DFT results

Ba2BiSbO6 in R-3, -1% biaxial strain in the (0001) plane by DD-RSH-CAM -> computed electronic band gap 3.67 eV
Pd3IrY2Ge4 in P4mm by DFT (r2SCAN) -> computed electronic band gap 0.00 eV
CuRbTe in P4/nmm by r²SCAN+rVV10 -> ρ 5.36 g/cc, decomposition energy (negative if stable) 96 meV atom⁻¹, cohesive energy per atom 3.08 eV atom⁻¹
cubic diamond (C), Mg–vacancy pair by hybrid DFT (HSE06) (remark: Mg_C–v_C(-4) may not be converged) -> Eb (Mg_{C}⁻² + Vac_{C}⁻² ⇌ (Mg_{C}-Vac_{C})⁻⁴, > 0 is attractive) 6.23 eV
Mg5In in Cmmm, neutral In-on-Mg antisite (site 3 of 3), 36-atom cell, In-rich by MACE-MPA-0 (machine-learned potential) -> defect formation energy -0.21 eV
BeZnTe2 in P-4m2, at 600 K by r²SCAN+rVV10 -> ω at 50% κph accumulation (100 nm grains) 66 1/cm, ω at 90% κph accumulation (100 nm grains) 106 1/cm
SnPb2Se2Te in P3m1 by BEEF-vdW -> softest optical mode frequency at q = 0 (negative if unstable) -26.42 1/cm
VCu3Se2S2 in Cmm2 by DFT (r2SCAN) -> εs 7.7
Zn2MgTeO6 in C2/c, at 600 K by DFT (r2SCAN) -> lattice thermal conductivity along the a axis 2.3 W/m·K, lattice thermal conductivity along [010] 2.4 W/m·K, κ_lat (c axis) 1.7 W/m·K
In2Au2Ba in I4/mmm by hybrid DFT (HSE06) -> bulk modulus 54 GPa
BeAgPO4 in I-4 by DFT (r2SCAN) -> electron effective mass 0.54 m0
gray As, (0001) slab, As termination above As by r²SCAN+rVV10 -> outward shift δz of outer As atoms with respect to mid-slab 0.02 Å
Ge2TeS in P21/m, hole-type charge carriers by HSE06+SOC -> Seebeck coefficient α for a doping density of 1e+18/cm³ at 900 K 526 μV/K, Seebeck coefficient α for a doping density of 1e+19/cm³ at 900 K 484 μV/K, Seebeck coefficient α for a doping density of 1e+20/cm³ at 900 K 298 μV/K, Seebeck coefficient α for a doping density of 1e+21/cm³ at 900 K 120 μV/K
AlGa8Sc2 in P4/mmm by DFT (r2SCAN) -> unscreened Drude plasma energy 5.68 eV, smallest eigenvalue of the unscreened plasma frequency tensor 5.11 eV, lowest plasmon energy ħω_pl 14.45 eV, localised surface plasmon Q factor (−ε1/ε2) for 633 nm light 0.44, solar absorptivity of the opaque material 27 %, daylight transmittance of a 10 nm film 11 %
LaPt3Cu2 in P6/mmm by DFT (r2SCAN) -> mean Bader basin volume V_Bader of La 20.5 Å3, mean Bader basin volume V_Bader of Pt 20.0 Å3, mean Bader basin volume V_Bader of Cu 11.8 Å3
InAlCdS2Te2 in C2 by PBEsol+D3(BJ) -> computed smallest direct gap 1.183 eV
HfZrO4 in P4/nbm by DFT (r2SCAN) -> DOS effective mass md* of the conduction band 0.89 m0, effective density of states for electrons at T = 300 K 2.1e+19 per cm³, ΔE to next CB 0.61 eV, hole effective mass 2.1 m0, valence band DOS mass 11 m0, effective density of states for holes at T = 300 K 9.5e+20 per cm³
Ga2MgSe4 in P-42m by PET-OMAD-S (machine-learned potential) -> Voigt–Reuss–Hill shear modulus 19.64 GPa, polycrystalline Young's modulus (Hill) 50.61 GPa, elastic tensor component C11 61.46 GPa, elastic tensor component C12 43.03 GPa, elastic tensor component C13 26.35 GPa, elastic tensor component C33 51.70 GPa
SrGa4S7 in Pmn21 by DFT (r2SCAN) -> average Bader charge of Sr 1.64 e, average Bader charge of Ga 1.31 e, average Bader charge of S -0.98 e
Ag2PO4 in P21/m by hybrid DFT (HSE06) -> computed single-spin-channel band gap 3.61 eV
ZnCu2NiLa in Imm2 by DFT (r2SCAN) -> plasma energy ħω_p 5.00 eV, root-mean-square Fermi velocity 5.74 ×10⁵ m/s, ρ0λ product 11.9 ×10⁻¹⁶ Ω m², smallest principal plasma frequency 3.93 eV, max. plasma freq. 5.47 eV, electrical resistivity times electron mean free path (ρ·λ) for transport along the best axis 10.2 ×10⁻¹⁶ Ω m²
Mg2YSr in P4/mmm by DFT (r2SCAN) -> g(EF) 0.85 per eV per atom
h-BN, B vacancy defect neighboring a Mg atom occupying a B lattice site by PBE0 (remark: Mg_B–v_B(-1) has rearranged away from the named sites; Mg_B–v_B can rearrange into a lower defect; v_B can rearrange into a lower defect) -> Eb (Mg_{B}⁰ + Vac_{B}⁻¹ ⇌ (Mg_{B}-Vac_{B})⁻¹, > 0 is attractive) 2.95 eV
NaFrSO4 in P21/m by DFT (r2SCAN) -> DOS effective mass md* of the conduction band 0.45 m0, effective density of states for electrons at T = 300 K 7.6e+18 per cm³, ΔE to next CB 1.33 eV, hole effective mass 12 m0, valence band DOS mass 16 m0, effective density of states for holes at T = 300 K 1.5e+21 per cm³
C14 ZrAl2 in P63/mmc by revPBE -> formation energy per atom -0.53 eV atom⁻¹; vs observed: formation enthalpy -162 kJ/mol (Knudsen effusion)
HoPtSb in F-43m by DFT (r2SCAN) -> DOS effective mass md* of the conduction band 0.055 m0, effective density of states for electrons at T = 300 K 3.2e+17 per cm³, ΔE to next CB 1.19 eV, hole effective mass 0.23 m0, valence band DOS mass 0.77 m0, effective density of states for holes at T = 300 K 1.7e+19 per cm³
C9H4BrN3S2 in P21/c by r²SCAN+rVV10 -> nearest-neighbour C–H distance 1.08 Å, nearest-neighbour C–N distance 1.33 Å, shortest C–C bond length 1.37 Å, nearest-neighbour N–S distance 1.61 Å, nearest-neighbour C–S distance 1.70 Å, nearest-neighbour C–Br distance 1.88 Å
BiSbTe2S in R3m, electrons by r²SCAN+SOC (remark: The undoped crystal's own electrons and holes change the coefficient by 10 μV/K or more up to 10¹⁸ per cm³ at 300 K, up to 10¹⁹ at 600 K and up to 10¹⁹ at 900 K, and the second set's often at heavier doping and lower temperature too. Those values hang on the gap, and on giving electrons and holes the same relaxation time. r2SCAN usually makes a gap too narrow. HSE06 gives these bands a gap of 0.05 eV) -> maximum power factor divided by relaxation time at 900 K 23 ×10¹⁰ W/(m K² s)
MgPt5 in Cmmm by DFT (r2SCAN) -> 5d orbital population per Pt atom (occupied states) 9.0, occupied Pt 5d band centre relative to EF -3.37 eV
ZnCd2BeTe4 in R3m by MS0 -> V/N 29.9 A^3/atom
Sb2S6O21 in P-1 by r²SCAN+rVV10 -> nearest-neighbour S–O distance 1.41 Å, nearest-neighbour Sb–O distance 2.05 Å
Al5Pt3Sr2 in Cmc21 by DFT (r2SCAN) -> V/N 19.8 A^3/atom